As measured, La3Te4 (I-43d) has a Debye temperature of 205 K (calorimetric, low-temperature heat capacity).
Q: What does DFT-PBEsol give for La3Te4 (space group I-43d)?
A: The longitudinal sound speed is 3.71 km/s, the transverse sound velocity v_t is 2.02 km/s and the Debye characteristic temperature is 213 K.

Task: estimate the HSE06+D3 result for Bi15Po2O16Cl15 (space group P4mm, #99).
Answer: theoretical density 8.25 g/cc and energy relative to competing phases 46 meV atom⁻¹

Task: estimate the DFT-r2SCAN result for AgCu2SiS4 (space group I-42m, #121).
Answer: on-site magnetic moment m_Ag 0.06 Bohr magnetons, on-site magnetic moment m_Cu 0.15 Bohr magnetons and on-site magnetic moment m_S 0.06 Bohr magnetons

Task: estimate the MEAM (force field) result for MnFe3Co2Ni2 (space group Amm2) (remark: without LO-TO splitting).
Answer: ω_max(Γ) 280 cm^-1

Task: estimate the DFT-r2SCAN result for PdAuSi (space group F-43m, #216).
Answer: absorptive part of the interband relative permittivity at 0.5 eV 47, absorptive part of the interband relative permittivity at 0.75 eV 12, absorptive part of the interband relative permittivity at 1 eV 5.1, absorptive part of the interband relative permittivity at 1.25 eV 2.9, absorptive part of the interband relative permittivity at 1.5 eV 1.9 and absorptive part of the interband relative permittivity at 2 eV 1.8

Task: estimate the DFT-PBEsol result for MgLaAg2Al (space group I-4m2, #119).
Answer: lowest zone-centre optic mode frequency (negative when imaginary) 80.12 cm^-1

Q: What does DFT-r2SCAN give for CrPd3Cu (space group C2/c, #15)?
A: The nearest-neighbour Pd–Cu distance is 2.65 angstrom and the nearest-neighbour Cr–Pd distance is 2.66 angstrom.

Q: What does DFT-r2SCAN give for Ca2IrGa6 (space group C2/m, #12)?
A: The C11 is 127 GPa, the C12 is 32.3 GPa, the C13 is 67.0 GPa, the C22 is 153 GPa, the C23 is 74.0 GPa and the C33 is 130 GPa.